Computed values

Q: What does DFT-r2SCAN give for BaAl2O(BO3)2 (space group R32)?
A: The largest component of the Pockels tensor is 1.34 pm/V, the maximum electro-optic figure of merit n³r is 5.15 pm/V and the maximum n³r/ε with ε along the applied field is 0.83 pm/V.

Q: What does r2SCAN+rVV10 give for CH4EuNaO7P2 (space group P21/c)?
A: The V/N is 10.3 Å³ per atom.
Experiment gives CH4EuNaO7P2 (P21/c) a volume of 10.44 Å³/atom (100 K, diffraction).

Q: What does r2SCAN+SOC give for Cu2Ga2Se3S (space group C2) (remark: The undoped crystal's own electrons and holes change the coefficient by 10 μV/K or more up to 10¹⁸ per cm³ at 900 K, and the second set's often at heavier doping and lower temperature too. Those values hang on the gap, and on giving electrons and holes the same relaxation time. r2SCAN usually makes a gap too narrow. HSE06 gives these bands a gap of 1.51 eV)?
A: The thermoelectric power of the undoped crystal along its lowest-resistivity direction at 600 K is -372 uV/K, the thermoelectric power of the undoped crystal along its lowest-resistivity direction at 900 K is -269 uV/K, the Seebeck coefficient S of the undoped material at 600 K along the axis of second-highest conductivity is -510 uV/K, the Seebeck coefficient S of the undoped material at 900 K along the axis of second-highest conductivity is -319 uV/K, the Seebeck coefficient S of the undoped material at 600 K along the principal axis of lowest conductivity is -456 uV/K and the Seebeck coefficient S of the undoped material at 900 K along the principal axis of lowest conductivity is -298 uV/K.

Q: What does DFT-r2SCAN give for the (001) surface of YCrO3 (space group Pnma)?
A: The specific surface energy is 1.81 J/m^2.

Task: estimate the r2SCAN+rVV10 shifted to the HSE06 gap result for InGeF5 (space group C2/m).
Answer: photon energy hν at the 1 per micron onset of direct absorption 5.11 eV, calculated onset energy in excess of the band gap Eg 1.10 eV, photon energy hν at the 10 per micron onset of direct absorption 5.16 eV, direct-transition absorption coefficient α(589 nm) 0.00 per μm and ideal solar conversion efficiency of a 0.5 micron thick PV cell without phonon-assisted absorption 0.0 %

Q: What does DFT-r2SCAN give for Sc9Mg5Ni4 (space group P4/mmm)?
A: The average net Bader charge per Sc atom is 1.24 e and the average net Bader charge per Ni atom is -2.78 e.

Q: What does DFT-r2SCAN give for La12MgNi5 (space group Immm)?
A: The partial DOS of La 5d states at EF per eV and La atom is 0.94, the partial DOS of La 4f states at EF per eV and La atom is 0.094 and the partial DOS of Ni 3d states at EF per eV and Ni atom is 0.23.

Q: What does r2SCAN+SOC give for silica (space group Cmcm)?
A: The r2SCAN Eg w/ SOC is 6.18 eV.
In the lab, SiO2 (phase not stated) shows a band gap of 9.0 eV (indirect).

Q: What does DFT-PBEsol give for Mg4Sn3GeAs8 (space group P1)?
A: The lowest optical phonon frequency at Γ (imaginary shown as negative) is 42.70 cm^-1.

Task: estimate the GW (G₀W₀@r2SCAN) result for Na4HgP2 (space group R-3m).
Answer: calculated band-gap energy 2.11 eV

Q: What does DFT-r2SCAN give for Tl2ZrW3O12 (space group C2)?
A: The energy above the ground-state hull is 3 meV atom⁻¹, the E_coh per atom is 6.13 eV atom⁻¹, the crystal density is 7.15 g/cm^3 and the energy of formation including the spin-orbit interaction is -2.329 eV atom⁻¹.

Q: What does r2SCAN+SOC give for Ba3SrSi2 (space group Pmc21) (remark: The undoped crystal's own electrons and holes change the coefficient by 10 μV/K or more up to 10¹⁹ per cm³ at 600 K and up to 10²⁰ at 900 K, and the second set's often at heavier doping and lower temperature too. Those values, of which some even have their sign reversed, hang on the gap, and on giving electrons and holes the same relaxation time. r2SCAN usually makes a gap too narrow. HSE06 gives these bands a gap of 0.60 eV)?
A: The S_undoped(300 K) is -100 uV/K, the S_undoped(600 K) is -93 uV/K and the S_undoped(900 K) is -115 uV/K.